Simulation summary

Compound	Space group	System	Theory	Remark	Volume [Å³/atom]	lab value
Cs2MgU2S6	C2/m	-	r2SCAN+rVV10	-	30	-
Ta3PdNi2	P4/mmm	-	DFT (r2SCAN)	-	15	-
W2CoRh5	Amm2	-	DFT (r2SCAN)	-	14	-
RbAuS	Cmcm	-	MACE-MPA-0 (machine-learned potential)	doubtful: it relaxed to a cell whose proportions differ from the given one's by over 8%	33	volume 29.63 Å³/atom (diffraction)
K3Mg20In14	Pm-3m	-	DFT (r2SCAN)	-	25	volume 25.20 Å³/atom (293 K, diffraction)
sillimanite (Al2SiO5)	Pnma	-	DFT (r2SCAN)	-	10	volume 10.35 Å³/atom (diffraction)
WV2C2	R-3m	-	optB86b-vdW	-	11	-
alpha-AlH3	-	-	DFT (r2SCAN)	-	8	AlH3 (Pnnm): volume 9.52 Å³/atom (293 K, diffraction)
InB3P3As	Cm	+1% biaxial strain in the (001) plane	PET-OMat-S (machine-learned potential)	-	16	-
SrPd4P2	Cmmm	-	DFT (r2SCAN)	-	17	-
double perovskite Ba2MgTeO6	-	-	DFT (r2SCAN)	-	13	-
Y2Cr4Si3C3	C2/c	-	DFT (r2SCAN)	-	13	-
HfRuCuSi2	I-4m2	+1.5% biaxial strain in the (001) plane	MACE-MPA-0 (machine-learned potential)	-	15	-
Hf4ON	I4_1md	-	DFT (r2SCAN)	-	15	-
In0.867Sc0.133N	P6_3mc	disordered solid solution	DFT (r2SCAN)	-	15	-
Zr6AuP2	P-62m	-	DFT (r2SCAN)	-	20	-
AlB2-type CaSi2	P6/mmm	-	SevenNet-0 (machine-learned potential)	-	20	CaSi2 (P-3m1): volume 22.25 Å³/atom (diffraction)
BaCrHfO6	P-1	-	DFT (r2SCAN)	-	14	-
Pt2Cu13	P-1	-	PET-OMAD-S (machine-learned potential)	-	12	-
Li2NaInI4	P2/m	-	PET-MAD-S 1.6 (machine-learned potential)	-	32	-
Xe	P6_3/mmc	at 2 GPa	PET-OMAD-S+D3(BJ) (machine-learned potential)	-	42	-
Sc2Ni3Si5	Ibam	-	DFT (r2SCAN)	-	14	-
Zn3SnSi2O8	C2/m	-	hybrid DFT (HSE06)	-	13	-
Cs3TlNi2Te3S	P21	-	DFT (r2SCAN)	-	34	-